LiAuSn (P6$_3$/mmc) by DFT (PBEsol) → volume 18.9 Å3/atom; vs experiment: volume 19.01 Å³/atom (diffraction)
LaYTe (I4/mmm) by DFT (PBE) → volume 29.2 Å3/atom
lithium aluminate (P6$_3$mc) by r2SCAN meta-GGA → volume 8.1 Å3/atom; vs experiment: LiAlO2 (P41212): volume 10.52 Å³/atom (diffraction)
antifluorite sodium telluride by DFT (PBEsol) → volume 31.8 Å3/atom; vs experiment: volume 32.42 Å³/atom (diffraction)